Tables give the ionization energy of Eu as 547 kJ/mol.

Ir's ionization energy is 865 kJ/mol.